Calculated properties

[DFT-PBEsol] VCu₃Se₄ (space group P-43m): lowest ω_opt(Γ) (< 0 if imaginary) = 73.36 1/cm, lattice thermal conductivity (κxx + κyy + κzz)/3 at room temperature = 7.328 W/m-K, average lattice thermal conductivity of the isotopically pure crystal at room temperature = 7.503 W/m-K [experiment: thermal conductivity = 7.07 W/(m K) (polycrystal, 99% dense, 323 K, less the electrons' part, laser flash with Dulong-Petit heat capacity)]